First-principles data

Task: estimate the r2SCAN+U+rVV10 result for Mn3Al2Si3O12 (Ia-3d).
Answer: density 4.22 g cm⁻³ and E_hull (compound itself excluded from the hull) -30 meV/atom
Experiment gives it a density of 4.19 g/cm³ (spessartite, 298 K).

Task: estimate the PBEsol+DMFT at 600 K with a fixed double counting result for TiCoNi2 (P63/mmc) (double counting: fixed, kelvin: 600).
Answer: magnetic-ion share of the DMFT DOS at the gap edge where that share is smaller (0 if gapless or if a wide band sets the gap) 0.0 %

Task: estimate the GGA-PBE result for triclinic ScAlBr5Cl (No. 1).
Answer: E_f -1.44 eV per atom

Q: What does r2SCAN meta-GGA give for monoclinic K2(HTeO3)2·H2O (No. 4)?
A: The magnetic moment per atom is 0.00 μ_B/atom.

Task: estimate the r2SCAN meta-GGA result for HfGeTe (P4/nmm).
Answer: net transport spin polarization along the majority-spin direction 0.0 %, lowest Drude plasma frequency in any crystal direction 1.00 eV, maximum plasma frequency over all directions 4.42 eV, ρλ product 31.0 10⁻¹⁶ Ω m², ρλ figure of merit along the optimum axis 21.6 10⁻¹⁶ Ω m² and resistivity × electron MFP, worst axis 243.5 10⁻¹⁶ Ω m²

Task: estimate the r2SCAN meta-GGA result for cubic Na2O (No. 225).
Answer: electronic part of the relative permittivity (ε_el) 2.84

Task: estimate the r2SCAN meta-GGA result for triclinic NbSeBr (No. 2) (treated as non-magnetic).
Answer: average volume per atom 25.5 Å³/atom

Task: estimate the r2SCAN meta-GGA result for orthorhombic SrYCuSe3 (No. 63).
Answer: heavier-carrier mean m* 0.91 mₑ

Task: estimate the r2SCAN+U result for tetragonal MnPd2F6 (No. 136).
Answer: density 5.13 g cm⁻³ and E_hull (compound itself excluded from the hull) 11 meV/atom

Task: estimate the HSE06 hybrid DFT result for cubic Na3GdO3 (No. 221).
Answer: maximum on-site magnetic moment 6.89 μ_B, μ_0M_s 0.79 T and FM stabilisation energy against the most favourable competing order 0.0 meV per magnetic atom

Task: estimate the strained cells' levels (r2SCAN, without spin-orbit coupling) result for defect chalcopyrite ZnGa2Te4 (temperature: 300, bands: hse06, carriers: holes, doping: 19).
Answer: deformation potential constant for holes 2.0 eV

Q: What does PBE with saddles give for a layer of TaC (thickness 6 nm) with Cl atoms along the Σ = 5 (210) CSL boundaries?
A: The energy of solution of a Cu atom is 0.483 eV.

Task: estimate the GGA-PBEsol result for cubic K (No. 229) (remark: doubtful).
Answer: average volume per atom 70.7 Å³/atom
Experimentally, it has a volume of 72.23 Å³/atom (78 K, diffraction).

Q: What does r2SCAN+rVV10 give for Na3Ni10O20 (Pmma)?
A: The shear modulus G is 41 GPa and the E is 105 GPa.

Task: estimate the r2SCAN+rVV10 result for cubic Cu4IBr3 (No. 215).
Answer: calculated E_g (direct) 1.02 eV

Q: What does GGA-PBEsol give for orthorhombic BaCu4Se3 (No. 63)?
A: The average volume per atom is 19.2 Å³/atom.

Task: estimate the r2SCAN meta-GGA result for trigonal LiSc3Al2 (No. 164).
Answer: density 2.73 g cm⁻³, E_hull (compound itself excluded from the hull) 20 meV/atom, cohesive energy per atom 3.80 eV per atom and density of states at the Fermi level 0.76 per eV per atom

Q: What does DFT-LDA give for perovskite CsCdF3 (-1% equibiaxial strain in (001))?
A: The E_strain is 1.682 meV/atom and the average in-plane stress (tensile positive) is -1.669 GPa.

Q: What does GGA-PBEsol give for monoclinic LaScSi2O7 (No. 5)?
A: The mean distance d_avg of the 6 nearest atoms from the Sc site is 2.115 Å.

Q: What does r2SCAN meta-GGA give for hexagonal TaMoSe4 (No. 187)?
A: The E_f is -0.83 eV per atom.

Q: What does r2SCAN+rVV10 give for rhombohedral SnGeO3 (No. 148)?
A: The dimensionless Fröhlich parameter α (electrons) is 1.84, the binding energy of the large electron polaron is 130.7 meV, the hole Fröhlich coupling constant α is 1.27, the E_b of the large hole polaron is 90.3 meV, the total (electronic + ionic) dielectric constant used for polaron modeling is 9.8 and the mean longitudinal optical phonon energy ħω_LO is 70 meV.

Q: What does DFT-LDA give for Heusler HfPd2Al (external pressure of 16 GPa)?
A: The lowest zone-centre optic mode frequency (negative when imaginary) is 108.8 cm^-1.

Task: estimate the GGA-PBE result for CsLa2F7 (C2/c).
Answer: density 4.87 g cm⁻³ and cohesive energy per atom 5.56 eV per atom

Task: estimate the GGA-PBEsol result for BeSO4 (I-4).
Answer: length of lattice vector a 4.534 Å, c 6.923 Å, density 2.452 g cm⁻³ and mean NN distance 1.501 Å
When it is measured, a = 4.49, c = 6.9 Å (diffraction) and the density is 2.443 g/cm³ (tetragonal, 298 K).

Q: What does GGA-PBE give for cubic Ag3Pb (No. 221)?
A: The bulk modulus B_0 is 67 GPa.

Task: estimate the MEAM (force field) result for L12 PtCu3 (+0.75% equibiaxial strain in (111)).
Answer: average volume per atom 12.8 Å³/atom

Task: estimate the a learned potential, quasi-harmonic to first order, on a structure that the potential relaxed and DFT didn't result for BaAu4Sn12 (Im-3).
Answer: average linear thermal expansion coefficient at 300 K (machine-learning potential) 11.5 ppm/K, average linear CTE (300–1000 K, MLIP) 11.8 ppm/K, thermodynamic Grüneisen parameter at 300 K computed with a machine-learned interatomic potential 1.62, thermal pressure coefficient αK_T at 300 K (MLIP) 2.55 MPa/K, axial thermal expansivity along a at T = 300 K using a machine-learned force field 11.5 ppm/K and MLIP-predicted axial thermal expansion coefficient α_b at 300 K 11.5 ppm/K

Task: estimate the r2SCAN+rVV10 result for K4CuInTe4 (I222).
Answer: bulk modulus B_0 20 GPa

Task: estimate the rev-vdW-DF2 result for an ultrathin sheet of VTe2 (bilayer, one layer rotated by 180°, Te at the hollow site).
Answer: maximum spin magnetic moment on a single atom 0.910 μ_B

Q: What does HSE06 hybrid DFT give for Al2AsP (I-42d)?
A: The calculated E_g (direct) is 2.15 eV, the density is 3.06 g cm⁻³ and the E_hull (compound itself excluded from the hull) is 4 meV/atom.

Q: What does r2SCAN+U give for orthorhombic Mn2VOF5 (No. 31)?
A: The average volume per atom is 12.5 Å³/atom.

Task: estimate the HSE06 hybrid DFT result for triclinic Cd2B2O5 (No. 2).
Answer: calculated E_g (direct) 4.38 eV